Calculated properties

compound & space group & method & result & experiment \\
\hline
Pd$_{4}$NiTi$_{5}$ & #123 & DFT-r2SCAN & energy above hull 26 meV/atom; cohesive energy 4.95 eV/atom; states at Fermi level 0.89 per eV per atom; unenhanced Sommerfeld coefficient 21.1 mJ/(mol K²); density 8.00 g/cm³ & - \\
CrLi$_{5}$Br$_{8}$ & #65 & r2SCAN+U & isochoric heat capacity (50 K) 125 J/(mol K); isochoric heat capacity (100 K) 235 J/(mol K); isochoric heat capacity (200 K) 311 J/(mol K); isochoric heat capacity (298 K) 330 J/(mol K); isochoric heat capacity (600 K) 344 J/(mol K); isochoric heat capacity (1000 K) 347 J/(mol K) & - \\
In$_{4}$Au$_{4}$Cu & #121 & DFT-r2SCAN & energy above hull 81 meV/atom; cohesive energy 3.19 eV/atom; states at Fermi level 0.32 per eV per atom; unenhanced Sommerfeld coefficient 6.84 mJ/(mol K²); density 11.11 g/cm³; formation energy with spin-orbit coupling -0.166 eV/atom & - \\
GaB$_{2}$NAs$_{2}$ & #156 & PET-OMAD-S (machine-learned potential) & entropy at 298.15 K 103.56 J/(mol K) & - \\
platinum disulfide (PtS2) & #227 & DFT-r2SCAN & isochoric heat capacity (50 K) 12.0 J/(mol K); isochoric heat capacity (100 K) 30.9 J/(mol K); isochoric heat capacity (200 K) 56.4 J/(mol K); isochoric heat capacity (298 K) 65.4 J/(mol K); isochoric heat capacity (600 K) 72.3 J/(mol K); isochoric heat capacity (1000 K) 73.8 J/(mol K) & PtS2 (P-3m1): heat capacity = 65.91 J/(mol K) (298.15 K, evaluated compilation) \\
GaTiSi & #63 & PBEsol+DMFT & electronic heat capacity coefficient γ 4.185 mJ/(mol K²) & - \\
CaPd2Al4 & P42/mnm & DFT-r2SCAN & energy above hull 68 meV/atom; cohesive energy 4.20 eV/atom; states at Fermi level 0.44 per eV per atom; unenhanced Sommerfeld coefficient 7.21 mJ/(mol K²); density 4.86 g/cm³ & - \\
ScAsS & Pnma & r2SCAN, harmonic, at constant volume & harmonic heat capacity at 298 K by r2SCAN 68.7 J/(mol K) & - \\
Zn$_{2}$PdTi & #216 & PBEsol+DMFT & electronic heat capacity coefficient γ 5.656 mJ/(mol K²) & - \\
Zn$_{5}$ScCa$_{4}$ & #123 & DFT-r2SCAN & energy above hull 29 meV/atom; cohesive energy 2.23 eV/atom; states at Fermi level 0.62 per eV per atom; unenhanced Sommerfeld coefficient 14.7 mJ/(mol K²); density 3.84 g/cm³ & - \\
GaMgSc$_{3}$ & #63 & DFT-r2SCAN & energy above hull 48 meV/atom; cohesive energy 3.62 eV/atom; states at Fermi level 0.69 per eV per atom; unenhanced Sommerfeld coefficient 8.10 mJ/(mol K²); density 3.56 g/cm³ & - \\
In$_{12}$AgSr$_{2}$ & #125 & DFT-r2SCAN & energy above hull 0.0 meV/atom; cohesive energy 2.65 eV/atom; states at Fermi level 0.36 per eV per atom; unenhanced Sommerfeld coefficient 12.8 mJ/(mol K²); density 6.65 g/cm³ & - \\
NiCoGeO4 & Imma & r2SCAN+U & vibrational entropy (50 K) 4.2 J/(mol K); vibrational entropy (100 K) 22.4 J/(mol K); vibrational entropy (200 K) 72.8 J/(mol K); vibrational entropy (298 K) 119.7 J/(mol K); vibrational entropy (600 K) 223.3 J/(mol K); vibrational entropy (1000 K) 308.0 J/(mol K) & - \\
ZnAuAg$_{2}$ & #123 & DFT-r2SCAN & energy above hull 33 meV/atom; cohesive energy 2.75 eV/atom; states at Fermi level 0.28 per eV per atom; unenhanced Sommerfeld coefficient 2.64 mJ/(mol K²); density 12.01 g/cm³; formation energy with spin-orbit coupling -0.096 eV/atom & - \\
MnSn2S4 & Imma & DFT-r2SCAN & energy above hull 112 meV/atom; cohesive energy 3.64 eV/atom; states at Fermi level 0.35 per eV per atom; unenhanced Sommerfeld coefficient 5.81 mJ/(mol K²); density 4.44 g/cm³; formation energy with spin-orbit coupling -0.553 eV/atom & - \\
paramontroseite vanadium dioxide (VO2) & - & DFT-r2SCAN & energy above hull 68 meV/atom; cohesive energy 6.02 eV/atom; states at Fermi level 0.41 per eV per atom; unenhanced Sommerfeld coefficient 2.91 mJ/(mol K²); density 4.35 g/cm³ & density = 4 g/cm³ (paramontroseite, orthorhombic); VO2 (monoclinic, P21/c): cohesive energy = 5.9241 eV per atom (0 K) \\